According to DFT-HSE06, KPO2Br2 [C2/c] has a calculated band gap of 4.9 eV. At the GW (G0W0 from LDA) level, rock salt SrTe [Fm$\bar{3}$m, #225] shows a calculated band gap of 2.7 eV. In the lab, it shows a smallest direct gap of 3.6 eV (optical spectroscopy). At the DFT-PBE level, a freestanding sheet of SbAsN$_2$ (+1.5% biaxial strain in its plane) shows a calculated band gap of 1.8 eV. According to r²SCAN+rVV10, RbTmS$_2$ [R$\bar{3}$m, #166] (remark: 4f levels left out) has a calculated band gap of 2.7 eV. At the DFT-PBE level, V$_5$CAs$_3$ [P6$_3$/mcm, #193] shows a calculated band gap of 0.0 eV. At the DFT-HSE06 level, Cs$_2$Bi$_2$ZnS$_5$ [Pnma, #62] shows a calculated band gap of 2.4 eV. At the HSE06@PBE level, Ag$_5$PS$_4$Cl$_2$ [Amm2, #38] (+3% uniaxial strain along [001]) shows a calculated band gap of 2.6 eV. Experiment gives unstrained Ag5PS4Cl2 (Amm2) an optical gap of 2.71 eV (at room temperature, by diffuse reflectance). At the MS2 level, ZnTe (at 3 GPa) shows a calculated band gap of 1.8 eV. In the lab, ZnTe (F-43m) at ambient pressure shows a band gap of 2.26 eV (bulk).